With vdW-DF-cx, we obtain for Au1 In6 Ni2 Pd1 in Pm a density of states within about 0.4 eV of the Fermi level of 0.287 states/eV per atom. Calculations on Ca1 N1 Rh1 in P4₂/mmc with HSE06 yield a theoretical band gap of 0.0 eV. With r2SCAN+rVV10 with HSE06 band edges, we obtain for the oxygen vacancy (V_O) in C₁₂H₁₆CaK₂N₁₂O₁₆ in C2/m (site multiplicity 4, Wyckoff letter h, frac. coords 0 0.39 0.5) (remark: further charges may be stable) a transition level above valence band (+2/+1) of 1.16 eV, a transition level below conduction band (+2/+1) of 5.04 eV, a transition level above valence band (+1/0) of 1.48 eV, a transition level below conduction band (+1/0) of 4.72 eV, a transition level above valence band (0/-1) of 5.60 eV and a transition level below conduction band (0/-1) of 0.60 eV. Calculations on Ca₄Sb₂O(001) covered by LuTaO₄(111̄) with r2SCAN+rVV10 yield a work of separation of 0.71 J/m², a shortest distance across of 2.29 Å and an interface dipole of -0.01 eV. With rev-vdW-DF2, we obtain for Mn2 S6 Ti1 in C2/m (at p = 1 GPa) a net moment of 0.6 μB/atom. Calculations on O3 Ru1 Sr1 in R3̄c with r²SCAN (remark: metallic, and in good metals electrons carry most of the heat) yield a bulk over shear modulus of 2.74, a longitudinal sound speed of 6.60 km/s, a transverse sound speed of 3.27 km/s, a mean sound speed of 3.67 km/s, a Debye temperature of 475 K and a minimum lattice thermal conductivity of 1.4 W/(m K). When O3 Ru1 Sr1 (Pnma) is measured, the longitudinal speed of sound is 6.312 km/s (polycrystal, 295 K, experimental column of Table IV), the transverse speed of sound is 3.083 km/s (polycrystal, 295 K, experimental column of Table IV) and the Debye temperature is 448 K (polycrystal, from elastic constants, speeds of sound). With r2SCAN+U shifted to the HSE06 gap, we obtain for Co1 O6 Rh1 Yb2 in C2/m a theoretical onset above band gap of 0.01 eV, an onset of direct absorption at 10 per μm of 2.51 eV, a direct absorption at 589 nm of 0.00 per μm and an efficiency of an ideal solar cell 0.5 μm thick by direct absorption of 12.7 %. With r2SCAN+rVV10, we obtain for luzonite-type In₃GaAs₄ in P4̄3m a rms displacement along one axis at 298 K (In) of 0.106 Å, a rms displacement along one axis at 298 K (Ga) of 0.102 Å and a rms displacement along one axis at 298 K (As) of 0.097 Å. Calculations on amorphous Si46Se54 with r2SCAN+rVV10 (remark: a learned potential made the glass; this method failed its lab check; its conductivities tend to be low) yield a Allen-Feldman thermal conductivity (600 K) of 0.201 W/(m K). With r2SCAN shifted to the HSE06 gap, we obtain for Li2SrCrN3 in Pbca a refractive index at long wavelengths of 2.41, an electronic permittivity of 5.79, a refractive index at 589 nm of 2.60, a birefringence at long wavelengths of 0.109, a birefringence at 589 nm of 0.074 and an onset of direct absorption at 1 per μm of 2.44 eV. With PBE0, we obtain for a boron atom occupying a magnesium lattice site (B_Mg) in rock-salt MgO a transition level above valence band (+1/0) of 6.07 eV and a transition level above valence band (0/-1) of 6.60 eV. Calculations on Ge3 Si1 Ti1 W1 in Amm2 with GGA-PBEsol yield a phonon-limited resistivity at 300 K of 15 μΩ cm. Calculations on keatite (SiO₂) (-1.5% uniaxial strain parallel to [001]) with GGA-PBEsol yield a lattice constant a of 7.552 Å, a lattice constant c of 8.957 Å, a density of 2.344 g/cm³, a mean distance to the nearest neighbour of 1.615 Å, a shortest distance from O to its first shell of neighbours of 1.612 Å and a longest distance from O to its first shell of neighbours of 1.621 Å. In experiments on unstrained SiO2 (keatite, tetragonal, P41212), a = 7.456, c = 8.604 Å. In experiments on unstrained SiO2 (moganite (lutecite), monoclinic, C2/c), the density is 2.617 g/cm³ (calculated from X-ray cell). Calculations on Cs2 Hg2 Te4 U1 in P2/m with r2SCAN+rVV10 yield a mean electron mass of 5.10 m_e. With r²SCAN, we obtain for Co2GaGe2 in P-3m1 a field gradient's asymmetry (Ge) of 0.00, a quadrupole coupling size (Ge) of 61.0 MHz and a highest NQR line (Ge) of 10.2 MHz. Calculations on C3 Nb1 Ti5 in P31m with GGA-PBEsol yield a lowest optical phonon at the zone centre (negative if imaginary) of 206.7 cm⁻¹. With r2SCAN+U+rVV10 and HSE06, we obtain for molysite (FeCl₃) a static permittivity of 8. With r²SCAN, we obtain for LaZn5Al7 in Imm2 a shear modulus of 29.8 GPa, a Young's modulus of 79.9 GPa, a Poisson ratio of 0.34, a density of 4.97 g/cm³, a hydrostatic bulk modulus of 83.5 GPa and a universal anisotropy index of 0.14. Calculations on Fe7 Zn1 in Fm3̄m with r²SCAN yield an interband ε2 (3 eV) of 13 and an interband ε2 (5 eV) of 5.0. With r²SCAN, we obtain for La1 Ru1 Sc1 Si2 in I4̄m2 a quadrupole coupling size (Sc) of 7.25 MHz, a highest NQR line (Sc) of 1.55 MHz, a field gradient Vzz (Ru) of -1.92 ×10²¹ V/m², a field gradient's asymmetry (Ru) of 0.00, a quadrupole coupling size (Ru) of 21.3 MHz and a highest NQR line (Ru) of 6.40 MHz. With r²SCAN, we obtain for Cu4 La1 Mg8 in I4/mmm a permittivity at 633 nm (ε1) of -14 and a permittivity at 633 nm (ε2) of 19. With r²SCAN, we obtain for Cr1 Na1 Te2 in P6₃mc an energy of formation of -0.8 eV/atom. Calculations on Ca6 P1 Sb3 (101̄) in P2₁/c (Ca-terminated, with Ca and Ca beneath, from the bulk band edges) with r2SCAN+rVV10 yield a surface ionization energy of 3.7 eV. Calculations on Ba1 Ni2 Sn2 in C2/m with r²SCAN yield a theoretical band gap with spin-orbit coupling of 0.00 eV. Calculations on a sulfur atom occupying a fluorine lattice site (S_F) in C₁₈H₆F₆N₂O₄ in P2₁/c (Wyckoff 4e, x = 0.33, y = 0.02, z = 0.72) with r2SCAN+rVV10 with HSE06 band edges (remark: further charges may be stable) yield a zero phonon line (hole capture at charge -1) of 1.83 eV, a relaxation energy (hole capture at charge -1) of 0.23 eV, a mean phonon energy (hole capture at charge -1) of 111 meV, an emission peak if radiative (hole capture at charge -1) of 1.60 eV and an emission width at 300 K (hole capture at charge -1) of 0.38 eV. Calculations on Ag1 O8 S2 Sb1 in R3̄ with r²SCAN yield a bulk over shear modulus of 2.65, a longitudinal sound speed of 3.87 km/s, a transverse sound speed of 1.94 km/s, a mean sound speed of 2.18 km/s, a Debye temperature of 277 K and a minimum lattice thermal conductivity of 0.79 W/(m K). Calculations on CuCo5 in Cmmm (+1.5% biaxial strain in the (100) plane) with HSE03 yield a theoretical band gap of 0.0 eV. Calculations on LiLa2NbO6 in P21/c with r²SCAN yield a bulk modulus of 103 GPa. With r²SCAN, we obtain for KNdZnTe3 in Cmcm a density of 4.99 g/cm³ and an energy above competing phases of 25 meV/atom. Calculations on Ta1 W3 in Immm with r²SCAN yield a rms displacement along one axis at 0 K (Ta) of 0.025 Å and a rms displacement along one axis at 0 K (W) of 0.025 Å. With PET-OMAD-S+D3(BJ) (machine-learned potential), we obtain for Mg1 S6 Zn5 in C222 (-2% uniaxial strain parallel to [001]) a volume of 19 Å³/atom. With r²SCAN, we obtain for Ca4 Cl1 P1 S2 in I4/mmm an electron density of states mass of 0.72 m_e, an effective density of conduction states at 300 K of 1.5e+19 per cm³, a distance to the next conduction band of 0.00 eV, a hole mass of 0.78 m_e, a hole density of states mass of 1.2 m_e and an effective density of valence states at 300 K of 3.5e+19 per cm³.